First-principles data

rhombohedral Tl$_{6}$TeO$_{6}$ [R-3] by r²SCAN => rms displacement along one axis at 0 K (Tl) 0.043 Å, rms displacement along one axis at 0 K (Te) 0.034 Å, rms displacement along one axis at 0 K (O) 0.065 Å
hexagonal MgY$_{2}$N [P6$_{3}$/mmc], neutral magnesium-site vacancy (V$_{Mg}$), vs. pure elements, 32 atoms/cell by r2SCAN-L (remark: doubtful: it includes the strain energy of another functional's geometry) => formation energy 1.3 eV
cubic TiCoBi [F-43m], n-type carriers by r2SCAN + spin-orbit coupling (remark: The undoped crystal's own electrons and holes change the coefficient by 10 μV/K or more up to 10¹⁹ per cm³ at 900 K, and the second set's often at heavier doping and lower temperature too. Those values hang on the gap, and on giving electrons and holes the same relaxation time. HSE06 gives these bands a gap of 1.10 eV) => highest power factor over relaxation time (300 K) 19 ×10¹⁰ W/(m K² s), highest power factor over relaxation time (600 K) 49 ×10¹⁰ W/(m K² s), highest power factor over relaxation time (900 K) 69 ×10¹⁰ W/(m K² s)
monoclinic Ba$_{2}$CPNBr$_{2}$ [Cm] by evGW0+BSE => binding energy of the lowest direct exciton 1.423 eV, energy of the lowest bright exciton 3.683 eV, onset of strong absorption (10 per μm) 4.094 eV, reflectance at 589 nm 11.58 %, refractive index at 589 nm 2.031
hexagonal NbCoIr [P6$_{3}$/mmc], 193Ir Mössbauer spectroscopy by r²SCAN => isomer shift against Ir metal (Ir) 1.07 mm/s
cubic UNi$_{4}$Al [F-43m] by r²SCAN => sizes of spin moments (with spin-orbit coupling, U) 1.17 μB, sizes of spin moments (with spin-orbit coupling, Ni) 0.30 μB, net spin moment (with spin-orbit coupling) 0.26 μB per formula unit
orthorhombic NbRuIrCu [Pmmm], +1.2% (001) biaxial strain by GGA-PBEsol => volume 14 Å³/atom
monoclinic Zn$_{2}$NiTa$_{2}$O$_{8}$ [C2/c] by HSE06 => sizes of the largest moments within atomic spheres (Ni) 1.73 μB
rhombohedral TlSn(SO$_{4}$)$_{2}$ [R-3] by r²SCAN => quadrupole coupling size (S) 4.47 MHz, highest NQR line (S) 2.23 MHz
P-3m1 Sc2C(0001) on C2/m Y2Si2O7(110) by r2SCAN+rVV10 (remark: this method failed a lab check: work of separation) => work of separation 1.31 J/m²
orthorhombic Ba(NH$_{3}$)(BH$_{4}$)$_{2}$ [Pnma] by r²SCAN => highest polar longitudinal frequency 3574 cm-1
tetragonal Cu$_{8}$Ge [I4/mmm] by r²SCAN => states at the Fermi level per eV per atom of its element (Cu 3d) 0.098, states at the Fermi level per eV per atom of its element (Ge 4s) 0.074, states at the Fermi level per eV per atom of its element (Ge 4p) 0.49
CaLa2Cu [Cmcm] by r²SCAN => interband ε2 (3 eV) 6.5, interband ε2 (5 eV) 4.0
C15H19CoO [P-1] by r2SCAN+rVV10 => energy above hull 169 meV/atom, cohesive energy 4.73 eV/atom, density 1.46 g/cm³
wurtz-stannite AgCd$_{2}$GaS$_{4}$ by HSE06 => calculated least direct gap 2.22 eV [measured: band gap 2.28 eV (single crystal, 297 K, optical absorption edge)]
rhombohedral MnRu$_{4}$AlB$_{2}$ [R-3m] by r²SCAN => volume 12 Å³/atom